DFT results

Task: estimate the r²SCAN result for the (210) surface of Sb3O4Cl [P2/c] (terminated by SbOCl over Sb).
Answer: filled surface states above valence top 0.23 eV and tensile surface stress averaged over directions -0.2 N/m

Task: estimate the r²SCAN result for a random alloy of CuAl0.375Ga0.625S2 [I-42d].
Answer: mixing energy 0.7 meV/atom, interaction parameter 0.011 eV per shared site, density 4.07 g/cm³ and volume above Vegard's law 0.0 %

Task: estimate the r²SCAN shifted to the HSE06 gap with spin–orbit coupling result for RhInI6 [C2].
Answer: calculated onset above band gap 0.23 eV, onset of direct absorption at 10 per μm 2.28 eV, direct absorption at 589 nm 0.00 per μm and efficiency of an ideal solar cell 0.5 μm thick by direct absorption 16.0 %

Q: What does r²SCAN give for Ga3Pd2La [P6/mmm]?
A: The electrons per atom (filled shells, Ga 4s) is 1.0, the band centre from the Fermi level (filled shells, Ga 4s) is -6.81 eV, the electrons per atom (filled shells, Ga 4p) is 2.2 and the band centre from the Fermi level (filled shells, Ga 4p) is -3.33 eV.

Task: estimate the r²SCAN result for ordered Cs1.5K0.5OsO4 [P-3m1].
Answer: electron density of states mass 5.3 m_e, effective density of conduction states at 300 K 3e+20 per cm³, distance to the next conduction band of its spin 0.01 eV, hole mass 21 m_e, hole density of states mass 17 m_e and effective density of valence states at 300 K 1.7e+21 per cm³

Task: estimate the MACE-MPA-0 (machine-learned potential) result for ZrNi6Al [P4/mmm] (at 4 GPa).
Answer: lowest optical phonon at the zone centre (negative if imaginary) 130.1 cm⁻¹

Q: What does r²SCAN give for WZr [P321] (remark: the magnetic order is undecided)?
A: The largest atomic moment is 0.48 μB, the magnetisation is 0.00 T, the size of the spin polarisation at Fermi level is 0.00 % and the lead of parallel spins over the best other order is -2 meV per magnetic atom.

Task: estimate the r²SCAN with HSE06 band edges result for O vacancy in epsilon-Ag2V4O11 [C2/m] (site 4i at 0.18 0 0.02) (remark: further charges may be stable).
Answer: emission width at 300 K (hole capture at charge +1) 0.46 eV

Task: estimate the r²SCAN result for Mn8MoHf3 [P1].
Answer: volume 15 Å³ per atom

Task: estimate the r²SCAN result for Fe2Ba2OSe2F2 [I4/mmm].
Answer: electron density of states mass 15 m_e, effective density of conduction states at 300 K 1.4e+21 per cm³, distance to the next conduction band of its spin 0.52 eV, hole mass 6.6 m_e, hole density of states mass 7.5 m_e and effective density of valence states at 300 K 5.1e+20 per cm³

Q: What does r²SCAN+rVV10 with HSE06 band edges give for a Si antisite on the Se site in SiSe2 [I-42d]?
A: The zero phonon line (hole capture at charge -1) is 1.77 eV, the relaxation energy (hole capture at charge -1) is 0.29 eV, the mean phonon energy (hole capture at charge -1) is 41 meV, the classical barrier to nonradiative capture (hole capture at charge -1) is 1.88 eV, the emission peak if radiative (hole capture at charge -1) is 1.48 eV and the emission width at 300 K (hole capture at charge -1) is 0.32 eV.

Task: estimate the r²SCAN result for ZnPd9Hf2 [P4/mmm].
Answer: field gradient Vzz (Zn) 0.56 ×10²¹ V/m², field gradient's asymmetry (Zn) 0.00, quadrupole coupling size (Zn) 1.64 MHz and highest NQR line (Zn) 0.492 MHz

Task: estimate the PBEsol with spin–orbit coupling result for AlPtHf [P-62m].
Answer: electron phonon coupling lambda 0.65, three lowest branches share of lambda 57 %, superconducting temperature 1.9 K, superconducting temperature anisotropic 2.2 K, superconducting temperature by McMillan's formula 2.1 K and superconducting temperature by Allen and Dynes formula 2.2 K

Q: What does RS-DDH give for Ga2Sc2InYN6 [Cm] (in the YInSc2Al2N6 lattice)?
A: The calculated smallest direct gap is 2.419 eV.

Task: estimate the r²SCAN result for MnLaBaN4 [P2_1/m].
Answer: electrons per atom (filled shells, Mn 3d) 5.0, band centre from the valence band top (filled shells, Mn 3d) -3.81 eV, electrons per atom (filled shells, N 2p) 4.0 and band centre from the valence band top (filled shells, N 2p) -2.10 eV

Q: What does HSE06 give for substitutional C on the O site in MgTeO4 [P2/c] (at (x, y, z) = (0.28, 0.4, 0.07), Wyckoff 4g)?
A: The transition level above valence band (+2/+1) is 0.08 eV, the transition level below conduction band (+2/+1) is 3.53 eV, the transition level above valence band (+1/0) is 2.17 eV, the transition level below conduction band (+1/0) is 1.45 eV, the transition level above valence band (0/-2) is 3.28 eV and the transition level below conduction band (0/-2) is 0.33 eV.

Q: What does r²SCAN+U give for FeZnGeO4 [P4_122]?
A: The field gradient Vzz (Zn) is 2.65 ×10²¹ V/m², the field gradient's asymmetry (Zn) is 0.93, the quadrupole coupling size (Zn) is 7.81 MHz, the highest NQR line (Zn) is 2.09 MHz, the field gradient Vzz (Fe) is 17.2 ×10²¹ V/m² and the field gradient's asymmetry (Fe) is 0.21.

Q: What does r²SCAN give for In5Ba3 [Cmcm] (remark: metallic, and in good metals electrons carry most of the heat)?
A: The bulk over shear modulus is 1.48, the longitudinal sound speed is 3.22 km/s, the transverse sound speed is 1.92 km/s, the mean sound speed is 2.12 km/s, the Debye temperature is 193 K and the minimum lattice thermal conductivity is 0.37 W/(m K).

Task: estimate the r²SCAN+rVV10 result for CaSb3Se6 [P21/m].
Answer: elastic constant (C46) 5.8 GPa

Q: What does DD-r²SCANH with spin-orbit coupling give for Cd3ZnO4 [Pmn21]?
A: The calculated band gap is 1.3 eV.
Measurements on Cd3ZnO4 (alloy, Fm-3m) find an optical gap of 2.8 eV.

Task: estimate the GGA-PBEsol result for ordered Mg0.25Zn0.75S [P3m1] (in the MgCd3S4 lattice).
Answer: lowest optical phonon at the zone centre (negative if imaginary) 49.95 cm⁻¹

Task: estimate the HSE06 result for NiRh3Mg4 [R-3m].
Answer: volume 14 Å³ per atom

Q: What does r²SCAN give for Au2HgSiSeTe3 [P1]?
A: The hole mass (harmonic mean over directions) is 0.441 m_e.

Q: What does DD-RSH-CAM give for substitutional Cl on the O site in PtO2N2 [R-3m]?
A: The transition level above valence band (+1/0) is 2.42 eV and the transition level below conduction band (+1/0) is 2.34 eV.